| Element | Atomic electron affinity (eV) |
|---|---|
| xenon | unbound |
| cesium | 0.47 |
| barium | 0.14 |
| lanthanum | 0.56 |
| cerium | 0.60 |
| praseodymium | 0.11 |